Computed values

crystal & space group & case & theory & remark & magnetic moment [μB/atom] & experiment \\
\hline
Sc$_{8}$OS$_{3}$ & R-3m, No. 166 & - & r²SCAN & - & 0.07 & - \\
Ba$_{2}$Ge$_{3}$SiO$_{10}$ & C2/m, No. 12 & - & HSE & - & 0.00 & - \\
CaGa$_{2}$Sb$_{2}$O$_{7}$ & R32, No. 155 & - & r²SCAN & - & 0.00 & - \\
Be3WO6 & R3 & - & r²SCAN & - & 0.00 & - \\
Na2ZnSn3 & Cm & - & r²SCAN & - & 0.00 & - \\
NbFe$_{2}$Si & Fm-3m, No. 225 & - & PBEsol+SOC & - & 0.24 & - \\
Ti$_{2}$Fe & I4/mmm, No. 139 & - & r²SCAN & - & 0.00 & - \\
CuBeCr$_{4}$Se$_{8}$ & F-43m, No. 216 & - & r²SCAN & - & 0.80 & - \\
Mg$_{2}$NBr & R-3m, No. 166 & - & r²SCAN & - & 0.00 & - \\
InGa$_{7}$N$_{8}$ & Cm, No. 8 & - & r²SCAN & - & 0.00 & - \\
KNaMn$_{2}$F$_{6}$ & Cm, No. 8 & - & r²SCAN+U & - & 0.00 & - \\
Rh$_{2}$Pt$_{8}$Sn & C2/m, No. 12 & - & r²SCAN & - & 0.30 & - \\
Au$_{2}$RuSe$_{3}$ & P6$_{3}$/mmc, No. 194 & - & r²SCAN+rVV10 & - & 0.00 & - \\
Li$_{4}$Au$_{3}$F$_{12}$ & Im-3, No. 204 & - & r²SCAN & - & 0.05 & - \\
RbPtH$_{2}$Cl$_{8}$ & P-1, No. 2 & - & r²SCAN+rVV10 & - & 0.08 & - \\
Mn$_{3}$SiN & Cmcm, No. 63 & - & r²SCAN & - & 0.00 & - \\
MnAgCuAl & F-43m & +2% biaxial strain in the (001) plane, other dimensions held & mBEEF & - & 1.01 & - \\
Er2Si2O7 & P21/c & - & r²SCAN+rVV10 & 4f moments left out & 0.00 & - \\
NiRuTaO6 & Pmn21 & - & r²SCAN+U & - & 0.00 & - \\
FeGaO$_{3}$ & P1, No. 1 & - & r²SCAN+U & - & 0.00 & FeGaO3 (orthorhombic Pc2_1n, Pna21): saturation moment per atom 0.09 μB (ceramic, 5 K, vibrating sample magnetometry) \\
RbNpTaO$_{6}$ & Imma, No. 74 & - & r²SCAN & - & 0.00 & - \\
VOCl & Pmmn & - & MS2 & in its own antiferromagnetic order & 0.00 & - \\
ZnGa$_{2}$TiN$_{4}$ & I-42m, No. 121 & - & HSE & - & 0.00 & - \\
Fe$_{6}$Zn$_{2}$Ga & C2/m, No. 12 & - & r²SCAN & - & 1.68 & - \\